When YAgO2 (R-3m, No. 166) is calculated with r2SCANh, the volume is 16.4 Å³/atom. Experimentally, KYS2 (R-3m) has a volume of 25.54 Å³/atom (293 K, diffraction). We ran PET-OMAD-S (machine-learned potential) on KYS2 (R-3m, No. 166) and found that its volume is 25.0 Å³/atom.